Calculated properties

Q: What does rev-vdW-DF2 give for W3Se4S2 (P-6m2)?
A: The average volume per atom is 27.8 Å^3/atom.

Task: estimate the r2SCAN+rVV10 result for CuAg4Al8 (I4mm).
Answer: average volume per atom 15.7 Å^3/atom

Task: estimate the DFT-r2SCAN result for LuLi (Pm-3m).
Answer: C44 29.59 GPa, Drude plasma energy ħω_p averaged over directions 4.064 eV, directionally averaged resistivity–mean free path product 13.37 10⁻¹⁶ Ω m², ν_VRH 0.235, polycrystalline longitudinal elastic wave velocity vl 3.177 km s⁻¹ and polycrystalline transverse sound velocity 1.870 km s⁻¹

Task: estimate the DFT-r2SCAN result for KAuTe (R32).
Answer: total magnetic moment per atom 0.00 μB/atom

Q: What does PBE+D3(BJ) give for the Sb_{Se} defect in MoVS3Se (P3m1) (1 out of 4)?
A: The density of electronic states g(E) within roughly 0.4 eV on either side of the Fermi level is 0.506 states/eV per atom, the spin polarization near EF is -14.55 % and the largest local magnetic moment (spin contribution) is 0.547 Bohr magnetons.

Q: What does DFT (LDA) give for fluorite-type PtAl2 (pressure: 3 GPa)?
A: The lowest q = 0 optical phonon frequency ν_opt (minus sign if imaginary) is 252.8 cm-1.

Q: What does DFT-r2SCAN give for Ba3WB2O9 (P1)?
A: The theoretical density is 5.62 g/cm3, the energy relative to the most stable decomposition products is 45 meV per atom and the energy of cohesion is 6.36 eV atom⁻¹.

Q: What does r2SCAN+U give for Rb5Co3O8 (Cc)?
A: The theoretical density is 4.09 g/cm3.

Task: estimate the DFT-r2SCAN result for CsBrF6 (R-3) (remark: doubtful).
Answer: orientationally averaged effective hole mass (harmonic average) 3.921 m_0

Q: What does DFT-r2SCAN give for Y3InN (Pm-3m)?
A: The phonon-limited resistivity at 300 K along the most conductive direction (r2SCAN) is 25.14 uOhm cm.

Q: What does r2SCAN+rVV10 give for La6InGa (P4/mmm) (remark: the magnetic order is undecided)?
A: The site magnetic moment (max.) is 0.12 Bohr magnetons, the μ_0M_s is 0.04 T, the absolute value of the spin polarization at EF is 11 % and the ferromagnetic stabilization energy relative to the lowest competing magnetic order is 1 meV per magnetic atom.

Q: What does DFT-r2SCAN give for Sr2NiNbO6 (I4/mcm)?
A: The average volume per atom is 12.0 Å^3/atom.

Q: What does r2SCAN+rVV10 give for Cd2P3I (C2/c) (remark: without LO-TO splitting)?
A: The highest Γ-point phonon frequency is 465 cm-1.

Task: estimate the r2SCAN+D4 result for AsOBr3 (Pnma).
Answer: average volume per atom 29.1 Å^3/atom

Task: estimate the DFT-HSE06 result for rutile MgF2 ([001] axis strained uniaxially by +2%).
Answer: theoretical energy gap 9.23 eV
In experiments on unstrained MgF2 (P42/mnm), the band gap is 12.4 eV (reflectance).

Q: What does r2SCAN+rVV10 give for alpha-LiAlO2 (R-3m)?
A: The modulus of elasticity in shear is 119 GPa and the elastic modulus (E) is 286 GPa.